When La3In2Al (P-3m1) is calculated with DFT-r2SCAN, the resistivity–mean free path product along the worst axis is 52.0 ×10⁻¹⁶ Ω m².
We ran rVV10 on CdGa2O4 spinel and found that its V/N is 12.1 Å³ per atom.
We ran DFT-r2SCAN on Li2ZrTeO6 (R3) and found that its V/N is 10.7 Å³ per atom. When it is measured, the volume is 10.69 Å³/atom (diffraction).
We ran DFT-r2SCAN on YIrSi (P21/c) and found that its Vzz(Y) is -3.38 ×10²¹ V/m², its asymmetry parameter η of the Y EFG tensor is 0.54, its Vzz(Si) is -3.54 ×10²¹ V/m² and its asymmetry parameter η of the Si EFG tensor is 0.63.
We ran DFT-PBEsol on LaPaO4 (I41/amd) and found that its magnetization M is 0.00 Bohr magnetons per atom.
When Sn2PtSeS5 (Cm) is calculated with rVV10, the B0 is 37 GPa.
We ran DFT-r2SCAN on C15 LaMg2 (Fd-3m) and found that its CIE 1976 lightness is 86, its a* is -2, its b* coordinate in CIELAB colour space is 10 and its colour coordinate C* (CIELAB) is 10.
We ran DFT-r2SCAN on HfPd6Cu2 (C2/m) and found that its reflectance (λ = 450 nm) is 54 %, its reflectance (λ = 550 nm) is 59 %, its reflectance (λ = 633 nm) is 62 % and its reflectance (λ = 650 nm) is 62 %.
When Pd3Ga (P4/mbm) is calculated with DFT-r2SCAN, the CIE 1976 lightness is 80, the a* is 0.00, the b* coordinate in CIELAB colour space is 3 and the colour coordinate C* (CIELAB) is 3.
When the random-alloy phase of Ti0.975Ce0.025O2 (Pbca) is calculated with DFT-r2SCAN, the mean nearest-neighbor Ti–O bond distance is 1.96 Å and the mean nearest-neighbor Ce–O bond distance is 2.20 Å.
We ran r2SCAN+rVV10 on W(110) in contact with rock salt-structured HfC(001) and found that its W_sep is 3.62 J m-2, its work of adhesion (limited to the metal's work of cohesion) is 3.62 J m-2, its contact angle θ is 94.3 ° and its interface spacing is 1.62 Å.
We ran DFT-PBEsol on CsKNaP (P-3m1) and found that its V/N is 33.8 Å³ per atom.